r2SCAN meta-GGA predicts that ThPuP2 in R-3m has an energy above hull (E_hull) of 0.0 meV/atom, an energy of cohesion of 5.67 eV/atom, a DOS at EF of 0.23 per eV per atom, a bare Sommerfeld coefficient of 2.12 mJ/(mol K²), a theoretical density of 9.12 g/cm3 and an E_form (SOC) of -1.680 eV/atom. r2SCAN meta-GGA gives Ag6In2Al in C2/c an energy above hull (E_hull) of 66 meV/atom, an energy of cohesion of 2.84 eV/atom, a DOS at EF of 0.30 per eV per atom, a bare Sommerfeld coefficient of 6.30 mJ/(mol K²) and a theoretical density of 9.05 g/cm3. r2SCAN meta-GGA gives ordered Sc3As0.5P1.5 in P2_1/m an energy above hull (E_hull) of 84 meV/atom, an energy of cohesion of 5.04 eV/atom, a DOS at EF of 0.60 per eV per atom, a bare Sommerfeld coefficient of 7.10 mJ/(mol K²) and a theoretical density of 3.62 g/cm3. r2SCAN+rVV10 predicts that RbLuCuTe3 in Cmcm has an energy above hull (E_hull) of 30 meV/atom, an energy of cohesion of 3.88 eV/atom, a DOS at EF of 0.48 per eV per atom, a bare Sommerfeld coefficient of 6.84 mJ/(mol K²), a theoretical density of 6.21 g/cm3 and an E_form (SOC) of -1.041 eV/atom. r2SCAN meta-GGA predicts that TlMo3Se3 in P63/m has an energy above hull (E_hull) of 0.0 meV/atom, an energy of cohesion of 4.38 eV/atom, a DOS at EF of 0.017 per eV per atom, a bare Sommerfeld coefficient of 0.28 mJ/(mol K²), a theoretical density of 7.45 g/cm3 and an E_form (SOC) of -0.561 eV/atom. As measured, it has a Sommerfeld coefficient of 0.91 mJ/(mol K²) for Tl2Mo6Se6 (with about 6% of the Tl missing, from 1.3 to 10 K, by relaxation calorimetry, on a single crystal). r2SCAN meta-GGA gives SrCu4Sn12 in Im-3 an energy above hull (E_hull) of 86 meV/atom, an energy of cohesion of 3.35 eV/atom, a DOS at EF of 0.41 per eV per atom, a bare Sommerfeld coefficient of 16.3 mJ/(mol K²), a theoretical density of 7.13 g/cm3 and an E_form (SOC) of -0.027 eV/atom. r2SCAN meta-GGA predicts that Nb5Mo4Ir in P4/mmm has an energy above hull (E_hull) of 57 meV/atom, an energy of cohesion of 6.39 eV/atom, a DOS at EF of 0.54 per eV per atom, a bare Sommerfeld coefficient of 12.7 mJ/(mol K²), a theoretical density of 10.4 g/cm3 and an E_form (SOC) of -0.208 eV/atom. r2SCAN meta-GGA predicts that Zr6AuIn in Pm-3 has an energy above hull (E_hull) of 1 meV/atom, an energy of cohesion of 5.33 eV/atom, a DOS at EF of 0.89 per eV per atom, a bare Sommerfeld coefficient of 16.80 mJ/(mol K²), a theoretical density of 8.28 g/cm3 and an E_form (SOC) of -0.352 eV/atom. r2SCAN meta-GGA gives V4W5Cr in P4/mmm an energy above hull (E_hull) of 35 meV/atom, an energy of cohesion of 6.25 eV/atom, a DOS at EF of 0.58 per eV per atom, a bare Sommerfeld coefficient of 13.7 mJ/(mol K²), a theoretical density of 13.69 g/cm3 and an E_form (SOC) of -0.037 eV/atom. r2SCAN meta-GGA gives Li2UTa3N6 in C2/m an energy above hull (E_hull) of 34 meV/atom, an energy of cohesion of 6.46 eV/atom, a DOS at EF of 0.35 per eV per atom, a bare Sommerfeld coefficient of 10.0 mJ/(mol K²), a theoretical density of 11.09 g/cm3 and an E_form (SOC) of -1.369 eV/atom. r2SCAN meta-GGA gives La3Rh4Sn4 in I-43m an energy above hull (E_hull) of 119 meV/atom, an energy of cohesion of 5.00 eV/atom, a DOS at EF of 0.45 per eV per atom, a bare Sommerfeld coefficient of 11.7 mJ/(mol K²), a theoretical density of 8.29 g/cm3 and an E_form (SOC) of -0.761 eV/atom. r2SCAN meta-GGA predicts that Zr4ZnAlN2 in P-6m2 has an energy above hull (E_hull) of 87 meV/atom, an energy of cohesion of 5.81 eV/atom, a DOS at EF of 0.34 per eV per atom, a bare Sommerfeld coefficient of 6.32 mJ/(mol K²) and a theoretical density of 6.17 g/cm3. r2SCAN meta-GGA gives Bi2ZrF11 in Ibam an energy above hull (E_hull) of 83 meV/atom, an energy of cohesion of 4.32 eV/atom, a DOS at EF of 0.23 per eV per atom, a bare Sommerfeld coefficient of 7.4 mJ/(mol K²), a theoretical density of 5.43 g/cm3 and an E_form (SOC) of -2.810 eV/atom. r2SCAN meta-GGA gives YCuSn in P6_3mc an energy above hull (E_hull) of 8 meV/atom, an energy of cohesion of 4.43 eV/atom, a DOS at EF of 0.12 per eV per atom, a bare Sommerfeld coefficient of 0.84 mJ/(mol K²), a theoretical density of 6.98 g/cm3 and an E_form (SOC) of -0.675 eV/atom. r2SCAN meta-GGA predicts that Ta3Nb8Pt2 in P-1 has an energy above hull (E_hull) of 75 meV/atom, an energy of cohesion of 6.90 eV/atom, a DOS at EF of 0.78 per eV per atom, a bare Sommerfeld coefficient of 23.9 mJ/(mol K²), a theoretical density of 12.28 g/cm3 and an E_form (SOC) of -0.238 eV/atom. r2SCAN meta-GGA gives VW8Mo4 in R-3m an energy above hull (E_hull) of 10 meV/atom, an energy of cohesion of 7.03 eV/atom, a DOS at EF of 0.38 per eV per atom, a bare Sommerfeld coefficient of 11.8 mJ/(mol K²), a theoretical density of 15.59 g/cm3 and an E_form (SOC) of -0.023 eV/atom. r2SCAN meta-GGA predicts that La8Ni2Ir in C2/m has an energy above hull (E_hull) of 42 meV/atom, an energy of cohesion of 4.63 eV/atom, a DOS at EF of 0.91 per eV per atom, a bare Sommerfeld coefficient of 23.6 mJ/(mol K²), a theoretical density of 6.71 g/cm3 and an E_form (SOC) of -0.268 eV/atom. r2SCAN meta-GGA gives LaAg2Zn3 in P6/mmm an energy above hull (E_hull) of 0.0 meV/atom, an energy of cohesion of 2.64 eV/atom, a DOS at EF of 0.49 per eV per atom, a bare Sommerfeld coefficient of 6.90 mJ/(mol K²) and a theoretical density of 7.95 g/cm3. r2SCAN meta-GGA gives TiNb6Au in Amm2 an energy above hull (E_hull) of 25 meV/atom, an energy of cohesion of 5.94 eV/atom, a DOS at EF of 0.77 per eV per atom, a bare Sommerfeld coefficient of 14.48 mJ/(mol K²), a theoretical density of 9.41 g/cm3 and an E_form (SOC) of -0.114 eV/atom. r2SCAN meta-GGA predicts that Ti8FeRh3 in P4/mmm has an energy above hull (E_hull) of 21 meV/atom, an energy of cohesion of 5.39 eV/atom, a DOS at EF of 0.55 per eV per atom, a bare Sommerfeld coefficient of 15.5 mJ/(mol K²) and a theoretical density of 6.91 g/cm3. r2SCAN meta-GGA predicts that CrFeRh in I4mm has an energy above hull (E_hull) of 135 meV/atom, an energy of cohesion of 4.55 eV/atom, a DOS at EF of 0.22 per eV per atom, a bare Sommerfeld coefficient of 1.53 mJ/(mol K²) and a theoretical density of 8.71 g/cm3. r2SCAN meta-GGA gives Pd7Bi in Fm-3m an energy above hull (E_hull) of 9 meV/atom, an energy of cohesion of 4.01 eV/atom, a DOS at EF of 1.18 per eV per atom, a bare Sommerfeld coefficient of 22.24 mJ/(mol K²), a theoretical density of 12.38 g/cm3 and an E_form (SOC) of -0.111 eV/atom. r2SCAN meta-GGA gives Ni12P5 in I4/m an energy above hull (E_hull) of 0.0 meV/atom, an energy of cohesion of 4.77 eV/atom, a DOS at EF of 0.55 per eV per atom, a bare Sommerfeld coefficient of 21.9 mJ/(mol K²) and a theoretical density of 7.79 g/cm3. In the lab, Ni12P5 (I4/m) shows a density of 7.64 g/cm³ (X-ray). r2SCAN meta-GGA gives Ba2IrPt3Sn4 in P-4m2 an energy above hull (E_hull) of 26 meV/atom, an energy of cohesion of 4.88 eV/atom, a DOS at EF of 0.56 per eV per atom, a bare Sommerfeld coefficient of 13.2 mJ/(mol K²), a theoretical density of 10.58 g/cm3 and an E_form (SOC) of -0.728 eV/atom. r2SCAN meta-GGA predicts that CaMnAs2 in Fmm2 has an energy above hull (E_hull) of 9 meV/atom, an energy of cohesion of 3.66 eV/atom, a DOS at EF of 0.05 per eV per atom, a bare Sommerfeld coefficient of 0.44 mJ/(mol K²) and a theoretical density of 4.79 g/cm3. r2SCAN meta-GGA predicts that MnFeCoSb in F-43m has an energy above hull (E_hull) of 242 meV/atom, an energy of cohesion of 3.78 eV/atom, a DOS at EF of 0.47 per eV per atom, a bare Sommerfeld coefficient of 4.40 mJ/(mol K²), a theoretical density of 9.26 g/cm3 and an E_form (SOC) of 0.019 eV/atom. r2SCAN meta-GGA predicts that Ca4MgAg3 in P4/mmm has an energy above hull (E_hull) of 68 meV/atom, an energy of cohesion of 2.53 eV/atom, a DOS at EF of 0.86 per eV per atom, a bare Sommerfeld coefficient of 16.32 mJ/(mol K²) and a theoretical density of 4.00 g/cm3. r2SCAN meta-GGA gives TiPd14Cu in P4/mmm an energy above hull (E_hull) of 15 meV/atom, an energy of cohesion of 4.33 eV/atom, a DOS at EF of 1.03 per eV per atom, a bare Sommerfeld coefficient of 39.0 mJ/(mol K²) and a theoretical density of 11.3 g/cm3. r2SCAN meta-GGA gives TaNiAu2 in P4mm an energy above hull (E_hull) of 90 meV/atom, an energy of cohesion of 4.94 eV/atom, a DOS at EF of 0.61 per eV per atom, a bare Sommerfeld coefficient of 5.80 mJ/(mol K²), a theoretical density of 16.72 g/cm3 and an E_form (SOC) of -0.087 eV/atom. r2SCAN meta-GGA predicts that Mg2Pd3In2 in R-3m has an energy above hull (E_hull) of 49 meV/atom, an energy of cohesion of 3.53 eV/atom, a DOS at EF of 0.31 per eV per atom, a bare Sommerfeld coefficient of 5.11 mJ/(mol K²) and a theoretical density of 7.66 g/cm3. r2SCAN meta-GGA gives Rh3IrIn4 in P4/mmm an energy above hull (E_hull) of 19 meV/atom, an energy of cohesion of 4.56 eV/atom, a DOS at EF of 0.28 per eV per atom, a bare Sommerfeld coefficient of 5.28 mJ/(mol K²), a theoretical density of 12.07 g/cm3 and an E_form (SOC) of -0.422 eV/atom. r2SCAN meta-GGA gives Ba4CdIn in P4/mmm an energy above hull (E_hull) of 14 meV/atom, an energy of cohesion of 2.28 eV/atom, a DOS at EF of 0.63 per eV per atom, a bare Sommerfeld coefficient of 8.88 mJ/(mol K²) and a theoretical density of 4.48 g/cm3.